Computed values

Task: estimate the SevenNet-l3i5 (machine-learned potential) result for HfMo2TiN2 (space group Pm) (remark: without LO-TO splitting).
Answer: maximum zone-center phonon frequency (no LO-TO splitting) 533 1/cm

Task: estimate the rVV10 result for zinc indium telluride (space group No. 160) (remark: without LO-TO splitting).
Answer: maximum zone-center phonon frequency (no LO-TO splitting) 177 1/cm
Experimentally, ZnIn2Te4 (I-4) has a highest zone-centre phonon of 171 cm⁻¹ (far-infrared reflectivity).

Q: What does DFT-LDA give for rock-salt YN (space group Fm-3m) (+0.8% biaxial strain in the (110) plane) (remark: without LO-TO splitting)?
A: The maximum zone-center phonon frequency (no LO-TO splitting) is 202 1/cm.

Q: What does PET-OMAD-S (machine-learned potential) give for Ta3AlC2 (space group P63/mmc) (+1% uniaxial strain along [1-100]) (remark: without LO-TO splitting)?
A: The maximum zone-center phonon frequency (no LO-TO splitting) is 654 1/cm.

Q: What does r2SCAN+rVV10 give for B1 calcium polonide (remark: without LO-TO splitting)?
A: The maximum zone-center phonon frequency (no LO-TO splitting) is 149 1/cm.

Q: What does DFT (PBEsol) give for Sc₂AsSe (space group No. 194) (remark: without LO-TO splitting)?
A: The maximum zone-center phonon frequency (no LO-TO splitting) is 285 1/cm.

Task: estimate the DFT (PBEsol) result for ZrPd2O6 (space group P-31m) (+1% uniaxial strain along [1-100]) (remark: without LO-TO splitting).
Answer: maximum zone-center phonon frequency (no LO-TO splitting) 714 1/cm

Q: What does MACE-MPA-0 (machine-learned potential) give for AgInRuH₆ (space group No. 149) (fixed KInRuH₆ cell) (remark: doubtful: a control may not isolate what it is meant to, or may not be quite as described; without LO-TO splitting)?
A: The maximum zone-center phonon frequency (no LO-TO splitting) is 1823 1/cm.

Task: estimate the vdW-DF2 result for CdScBi (space group No. 129) (remark: without LO-TO splitting).
Answer: maximum zone-center phonon frequency (no LO-TO splitting) 184 1/cm

Task: estimate the PET-OMat-S+D3(BJ) (machine-learned potential) result for Sn2PtS6 (space group P-3m1) (remark: without LO-TO splitting).
Answer: maximum zone-center phonon frequency (no LO-TO splitting) 360 1/cm

Task: estimate the r2SCAN meta-GGA result for Ta₂GaC MAX phase (space group No. 194) (+1.2% strain applied along the [11̄00] axis) (remark: without LO-TO splitting).
Answer: maximum zone-center phonon frequency (no LO-TO splitting) 669 1/cm

Q: What does r2SCAN meta-GGA give for CaHfTeO₆ (space group No. 163) (remark: without LO-TO splitting)?
A: The maximum zone-center phonon frequency (no LO-TO splitting) is 691 1/cm.

Task: estimate the r2SCAN meta-GGA result for Bi₄MnS₇ (space group No. 12) (remark: without LO-TO splitting).
Answer: maximum zone-center phonon frequency (no LO-TO splitting) 296 1/cm

Task: estimate the EAM (force field) result for FePdPt₂ (space group No. 123) (+1.5% strain applied along the [110] axis) (remark: without LO-TO splitting).
Answer: maximum zone-center phonon frequency (no LO-TO splitting) 221 1/cm

Task: estimate the DFT (PBEsol) result for PbHg₅S₂Te₄ (space group No. 156) (remark: without LO-TO splitting).
Answer: maximum zone-center phonon frequency (no LO-TO splitting) 243 1/cm

Q: What does SevenNet-l3i5 (machine-learned potential) give for SrCu₃InO₄ (space group No. 40) (remark: without LO-TO splitting)?
A: The maximum zone-center phonon frequency (no LO-TO splitting) is 484 1/cm.